formula	space group	case	functional	remark	result	experiment
gallium monoxide (GaO)	P2$_{1}$/m	-	HSE06	-	ρ$_{calc}$ 5.82 g/cm³	-
MoSe$_{4}$Sn	I-4	-	PET-OMAD-S (machine-learned potential)	-	average volume per atom 29.9 Å³ per atom	-
GePtTh	P6$_{3}$mc	-	PBEsol	-	full-QHA α$_{V}$/3 at 300 K (PBEsol) 9.5 10⁻⁶/K; PBEsol share of the thermal expansion from γ > 0 modes offset by γ < 0 modes at 300 K 1 %	-
BiLi$_{3}$O$_{4}$	C2/m	-	r2SCAN	-	ρ$_{calc}$ 5.96 g/cm³; formation energy ΔE$_{cp}$ relative to the most competing phases 22 meV per atom; cohesive energy 3.95 eV/atom	-
AlCu$_{2}$Li	Fm-3m	-	PBEsol	-	near-Fermi-level density of states (DOS, window half-width ≈ 0.2 eV) 0.275 states/eV per atom; average band velocity magnitude at E$_{F}$ 11.02 10⁵ m/s; G$_{Hill}$ 46.86 GPa; E$_{VRH}$ 121.1 GPa; C$_{11}$ 121.4 GPa; C$_{12}$ 85.07 GPa	-
antifluorite lithia	-	at 2 GPa	RPBE	-	calculated smallest direct gap 5.025 eV	-
Hf$_{2}$In$_{2}$O$_{7}$	C2/m	using the In$_{2}$Ge$_{2}$O$_{7}$ cell parameters	LDA	doubtful	hole conductivity effective mass (directional harmonic mean) 1.481 m₀	-
1T-tin(IV) sulfide	-	two-dimensional crystal, 1-layer-thick film	revPBE+D3(BJ)	-	cleavage energy E$_{cl}$ 0.59 J/m^2	-
MgIn2Te4	I-4	-	rev-vdW-DF2	-	E$_{form}$ -0.45 eV/atom	-
HfSSe	P3m1	two-dimensional crystal, 1-layer-thick film	LDA	-	calculated VBM–CBM gap 0.63 eV	-
ThP2	P21/m	(11-1) surface	r2SCAN+rVV10	-	specific surface energy 1.06 J/m^2	-
B$_{2}$Nb$_{4}$SSn	P-6m2	-	PET-OMAD, quasi-harmonic to first order (on a structure that the potential relaxed and DFT didn't)	-	average linear thermal expansion coefficient at 300 K (machine-learning potential) 8.0 10⁻⁶/K; average linear CTE (300–1000 K, MLIP) 8.9 10⁻⁶/K; average Grüneisen parameter at 300 K from a machine-learning potential 1.63; a-axis CTE at 300 K (MLIP) 9.9 10⁻⁶/K; b-axis CTE at 300 K (ML potential) 9.9 10⁻⁶/K; linear thermal expansion coefficient α$_{c}$ at 300 K calculated with a machine learning interatomic potential 4.4 10⁻⁶/K	-
BaBi$_{2}$	Cmcm	-	r2SCAN+rVV10	-	E$_{form}$ -0.79 eV/atom	-
Cd$_{3}$Ho$_{4}$Os	Im-3m	-	r2SCAN	-	ρ$_{calc}$ 10.61 g/cm³; formation energy ΔE$_{cp}$ relative to the most competing phases 94 meV per atom; Fermi-level density of states 0.51 per eV per atom	-
lanthanum sulfide chloride (LaSCl)	P4/nmm	-	PBEsol	-	calculated VBM–CBM gap 0.91 eV	-
F$_{3}$Mg$_{3}$N	Pm-3m	biaxially strained by +1.2% in the (111) plane	PBEsol	-	cell length a 4.236 Å; ρ$_{calc}$ 3.144 g/cm³; average nearest-neighbor distance 2.118 Å; minimum first-shell distance around Mg 2.118 Å; longest Mg–neighbour distance in the first coordination sphere 2.118 Å; lattice strain Δd/d$_{0}$ of the (111) planes -0.570 %	unstrained F3Mg3N (Pm-3m): a = 4.216 Å (diffraction); unstrained F3Mg3N (cubic, Pm-3m): density = 3.18 g/cm³ (X-ray density, powder X-ray diffraction)
Cs$_{2}$PtSe$_{2}$	Immm	-	r2SCAN+rVV10	-	E$_{form}$ -1.09 eV/atom	-
barium calcium tungstate (Ba$_{2}$CaWO$_{6}$)	R-3	-	r2SCAN	-	highest zone-centre vibrational wavenumber excluding the longitudinal-optical (LO) shift 830 cm⁻¹; dominant Raman peak position (700–1400 cm⁻¹ window) 830 cm⁻¹; scattering efficiency S of the strongest band at Raman shifts from 700 to 1400 cm⁻¹ 142.6 10⁻⁹ per cm and steradian; differential Raman cross-section per unit volume summed over all non-LO lines between 700 and 1400 cm⁻¹ 142.6 10⁻⁹ per cm and steradian; area of the dominant Raman band in the 700–1400 cm⁻¹ window normalised to the whole-spectrum area 28 %	Ba2CaWO6 (I4/m): highest zone-centre phonon = 834 cm⁻¹ (powder, Raman)
GeF3	P21	-	a switching path (energies and Berry phases in r2SCAN)	-	intrinsic coercive electric field E$_{c}$ 19.9 MV/cm	-
purple plague (AuAl$_{2}$)	Fm-3m	-	r2SCAN	-	average volume per atom 18.1 Å³ per atom	volume = 18.00 Å³/atom (diffraction)
platinum (Pt)	Fm-3m	-	PBEsol	-	near-Fermi-level density of states (DOS, window half-width ≈ 0.2 eV) 1.756 states/eV per atom; average band velocity magnitude at E$_{F}$ 4.396 10⁵ m/s; G$_{Hill}$ 66.43 GPa; E$_{VRH}$ 185.3 GPa; C$_{11}$ 363.9 GPa; C$_{12}$ 257.3 GPa	shear modulus = 63.7 GPa (fcc), Young's modulus = 168 GPa (293 K), C11 = 347 GPa (cubic, single crystal, 298 K), C12 = 250.7 GPa (fcc, 298 K)
As$_{2}$Mg$_{2}$Mn	P-3m1	-	HSE06	-	calculated direct gap E$_{g}$^dir 1.82 eV	-
Mn2FeF6	P42/mnm	-	PBE+U	-	ρ$_{calc}$ 3.80 g/cm³	-
MnN$_{3}$Th$_{2}$	Immm	-	r2SCAN	-	FM stabilisation energy with both spin configurations on a common structure -103.2 meV per magnetic atom; change in ferromagnetic stabilization energy per 1% increase in volume 6.50 meV per magnetic atom; FM/AFM ratio of local magnetic moment magnitudes 1.08; volume expansion with ferromagnetically aligned spins relative to antiferromagnetically aligned spins 0.60 %	-